Simulation summary

## Ba3AlP3 (Cmce), at 600 K
r²SCAN+rVV10 results
lattice thermal conductivity within one 100 nm grain (a): 0.70 W/(m K)
lattice thermal conductivity within one 100 nm grain (b): 0.68 W/(m K)
lattice thermal conductivity within one 100 nm grain (c): 0.69 W/(m K)

## (010) ordered In0.5Ga0.5Br2 surface (P2/c), In-terminated, with 2 Br and 4 Br beneath
r²SCAN+rVV10 results
surface energy: 0.1 J/m2

## Ba4YNb3O12 (Im-3m)
r2SCAN results
field gradient's asymmetry (Nb): 0.00
quadrupole coupling size (Nb): 96.3 MHz
highest NQR line (Nb): 16.1 MHz

## BaPd2Ge2 (Cmcm)
r2SCAN results
states at the Fermi level per eV per atom of its element (Ba 5d): 0.22
states at the Fermi level per eV per atom of its element (Pd 4d): 0.18
states at the Fermi level per eV per atom of its element (Ge 4s): 0.041
states at the Fermi level per eV per atom of its element (Ge 4p): 0.32

## Hf2CuBi (P21/m)
r2SCAN results
mean interband ε2 from 800 to 2500 nm: 23

## C8H20N2O9 (C2/c)
r²SCAN+rVV10 results
energy above hull: 104 meV/atom
cohesive energy: 4.36 eV/atom
density: 1.41 g/cm³

## Cs2CO3 (dicesium carbonate) (P21/c)
PBE+D3 results
formation energy: -1.8 eV/atom
expt.: formation enthalpy = -1139.7 kJ/mol (298 K)

## ordered Cs0.5Rb0.5CaBi (P4mm), for T = 300 K
r²SCAN+rVV10 results
lattice thermal conductivity: 1.4 W/(m K)
isotopically pure lattice thermal conductivity: 1.4 W/(m K)
lattice thermal conductivity in 100 nm grains: 1.1 W/(m K)
lattice thermal diffusivity: 1.5 mm²/s
isochoric heat capacity: 0.94 MJ/(m³ K)
heat capacity weighted anharmonic linewidth percent of frequency: 1.9

## Y6O8(O2) (P21/c)
r2SCAN results
formation energy: -3.6 eV/atom

## (11-20) B3P2As surface (P3m1), 6.5 Å thin film
SCAN+rVV10 results
remark: doubtful: it includes the strain energy of another functional's geometry
surface energy: 2.0 J/m2

## NaAgZnSnS4 (I-4)
PBEsol results
shear modulus (Hill average): 14.86 GPa
Young's modulus (Hill average): 40.65 GPa
highest zone-centre vibration of the computed cell: 336.4 cm⁻¹
energy of mixing from Ag2ZnSnS4 and Na2ZnSnS4 in the I-42m structure: 1.109 meV/atom
Poisson's ratio (Hill average): 0.368

## CsZnAs (C2/m)
r2SCAN results
remark: without LO-TO splitting
highest zone-center phonon frequency: 266 cm-1

## half-Heusler ZrRhSb
r2SCAN results
remark: signs depend on the cell's orientation
second-harmonic coefficient (d14): -32.6 pm/V

## CdAl2SnO6 (R3), neutral aluminum monovacancy (V_Al) (site 1 of 2), vs. pure elements, 40 atoms/cell
PBEsol results
formation energy: 11.7 eV

## CsAlF4 (caesium tetrafluoroaluminate) (P-62m), neutral fluorine monovacancy (V_F), Wyckoff position 6k (0.16, 0.74, 0.5), F-rich limit
r2SCAN results
unrelaxed formation energy: 6.94 eV
change of net moment: 1 μB

## Ga3Al2N4As (Cm)
SevenNet-l3i5 (machine-learned potential) results
lowest optical phonon at the zone centre (negative if imaginary): 87.70 cm⁻¹

## OF2 (oxygen difluoride) (Pnma)
HSE06 results
calculated band gap: 5.5 eV

## Ta3Al5 (Cmmm)
r2SCAN results
density of states within about 0.2 eV of the Fermi level: 0.439 states/eV per atom
shear modulus (Hill average): 80.58 GPa
Young's modulus (Hill average): 205.6 GPa
Poisson's ratio (Hill average): 0.276
longitudinal speed of sound in a polycrystal: 5.470 km/s
transverse speed of sound in a polycrystal: 3.044 km/s

## Rb2AgNbS4 (Fddd), Ti on Nb's site, in the growth that favours it most
r²SCAN+rVV10 with HSE06 band edges results
formation energy with Fermi level in mid gap: 0.24 eV

## ZnInGaSeS3 (P1)
r2SCAN results
strongest infrared line: 298 cm-1
strongest infrared line's intensity: 520 km/mol
total infrared intensity: 1977 km/mol
highest polar longitudinal frequency: 369 cm-1

## karrooite (magnesium dititanate)
GW (G0W0@r²SCAN) results
calculated least direct gap: 4.98 eV
quasiparticle weight at valence top: 0.75
quasiparticle weight at conduction bottom: 0.74
expt.: band gap = 3.4 eV (pseudobrookite)

## BaCdO2 (R-3m)
r2SCAN results
volume: 17 Å³/atom
expt.: BaCdO2 (Pnma): volume = 16.86 Å³/atom (diffraction)

## Sr3SbBO3 (P63/mmc)
HSE06 results
calculated band gap: 2.9 eV

## Ca3BN2I3 (R32)
r²SCAN+rVV10 results
elastic constant (C11): 50.2 GPa
elastic constant (C12): 15.4 GPa
elastic constant (C13): 15.3 GPa
elastic constant (C33): 42.1 GPa
elastic constant (C44): 12.8 GPa
elastic constant (C14): -4.1 GPa

## Rb2In2PbSn (P4mm)
r2SCAN results
remark: doubtful
density of states within about 0.2 eV of the Fermi level: 0.184 states/eV per atom

## Fm-3m TiN(100) on Pnma SrSnO3(010)
r²SCAN+rVV10 results
shortest distance across: 2.13 Å
interface dipole: -0.20 eV

## Li3TlMg4F12 (Im-3)
r2SCAN results
distance to the next valence band: 2.53 eV

## SrAu2Ga3 (C2/m)
r2SCAN results
states at the Fermi level per eV per atom of its element (Sr 4d): 0.42
states at the Fermi level per eV per atom of its element (Au 5d): 0.089
states at the Fermi level per eV per atom of its element (Ga 4s): 0.057
states at the Fermi level per eV per atom of its element (Ga 4p): 0.42

## CdI2-type platinum(IV) selenide
PET-OMAD-S (machine-learned potential) results
volume: 20 Å³/atom
expt.: volume = 20.18 Å³/atom (diffraction)

## K2LiInAs2 (Cmce)
r²SCAN+rVV10 results
electron mass (along a): 0.16 m_e
electron mass (along c): 0.18 m_e
electron mass (along b): 0.18 m_e

## NaClF2 (R-3m)
r2SCAN results
formation energy: -1.7 eV/atom

## theta-aluminum(III) oxide (C2/m), valence-band holes
r²SCAN + spin-orbit coupling results
Seebeck coefficient at 300 K (doping 1e+18 per cm³): 667 μV/K
Seebeck coefficient at 300 K (doping 1e+19 per cm³): 468 μV/K
Seebeck coefficient at 300 K (doping 1e+20 per cm³): 272 μV/K
Seebeck coefficient at 300 K (doping 1e+21 per cm³): 99 μV/K